[r2SCAN] alpha-Al2O3 [R-3c], C on O's site next to interstitial Cu (remark: C_O–Cu_i(+4) may not be converged; the host may rearrange around C_O–Cu_i(+3); a level of C_O–Cu_i may be missing): (4+/3+) defect level above the top of the valence band = 1.43 eV
[HSEsol, of the electrons alone, at long wavelengths] tetragonal CdBaSbF [P4/nmm, no. 129]: birefringence = 0.680, index of refraction = 2.808
[LDA] perovskite VSrO3, +6.75% shear strain between [110] and [001] (remark: doubtful: the k-mesh, or the interpolation on it, may be too coarse): DOS spin polarization near EF = 9.91 %, maximum local spin moment = 0.271 Bohr magnetons
[r2SCAN] monoclinic AuPd2Ba2 [C2/m, no. 12]: mean imaginary dielectric constant ε₂ due to interband transitions at wavelengths of 800 to 2500 nm = 21
[HSE06] orthorhombic TiLa2O5, Mg-on-La substitution, site 4c at 0.1 0.25 0.22 (remark: further charges may be stable): (2+/+) defect level above the top of the valence band = 0.79 eV, (2+/+) defect level below the bottom of the conduction band = 4.33 eV, (+/−) defect level above the top of the valence band = 1.06 eV, (+/−) defect level below the bottom of the conduction band = 4.06 eV
[r2SCAN] orthorhombic Ni2LuLaSi4 [Amm2, no. 38]: Fermi-level DOS projected onto La 5d orbitals (per eV per La atom) = 0.44, Fermi-level DOS projected onto La 4f orbitals (per eV per La atom) = 0.080, Fermi-level DOS projected onto Lu 5d orbitals (per eV per Lu atom) = 0.42, Fermi-level DOS projected onto Lu 4f orbitals (per eV per Lu atom) = 0.003, Fermi-level DOS projected onto Ni 3d orbitals (per eV per Ni atom) = 0.33, Fermi-level DOS projected onto Si 3p orbitals (per eV per Si atom) = 0.20
[r2SCAN] tetragonal ZrHf4C4 [I4/m, no. 87]: ρλ figure of merit along the worst transport axis = 24.2 ×10⁻¹⁶ Ω m²
[r2SCAN+U] tetragonal V2FeO4 [I4_1/a, no. 88]: volume per atom = 10.9 Å³ per atom [lab value: V2FeO4 (Fd-3m): volume 10.79 Å³/atom (diffraction)]
[r2SCAN] tetragonal Cu2Ag3F7 [I4/mmm, no. 139] (remark: has imaginary modes): most negative vibrational frequency of the lattice = -704 cm⁻¹
[optB88-vdW] NbWSi2C4 [P3m1]: density of states N(E) averaged over approximately EF ± 0.4 eV = 0.375 states/eV per atom
[r2SCAN with HSE06 band edges] Pb2ZrTiO6 [R3m], Ni on Ti's site: zero-phonon line (ZPL) for electron capture at q = -1 = 2.78 eV, lattice relaxation energy for electron capture by the -1 charge state = 1.05 eV, ⟨ħω⟩ (e⁻ capture, initial q = -1) = 69 meV, vertical emission energy for radiative electron capture by the -1 state = 1.73 eV, full width at half maximum of the emission band at room temperature for electron capture at charge -1 = 0.68 eV
[r2SCAN+U+rVV10] Na2MnI2Cl2 [C2/m]: average atomic basin volume of sodium from Bader analysis = 9.6 Å3, average atomic basin volume of manganese from Bader analysis = 12.9 Å3, average atomic basin volume of iodine from Bader analysis = 50.0 Å3, average atomic basin volume of chlorine from Bader analysis = 33.6 Å3
[r2SCAN+rVV10] Fd-3m LaRu2(110) on Fm-3m PbS(110) (remark: this method failed a lab check: work of separation): ideal work of separation = 2.09 J m-2
[r2SCAN+rVV10] BaZn2Sb2 [Pnma]: average on-site harmonic force constant for barium = 48 N/m, average on-site harmonic force constant for zinc = 73 N/m, average on-site harmonic force constant for antimony = 109 N/m
[AM05] tetragonal NiTa3W2 [P4/mmm, no. 123], +6.75% shear strain between [001] and [100]: density of states N(E) averaged over approximately EF ± 0.2 eV = 0.948 states/eV per atom
[G0W0+BSE] tetragonal ReK2RbO4 [I-4, no. 82]: lowest direct exciton binding energy = 2.731 eV, energy of the lowest optically active exciton = 4.236 eV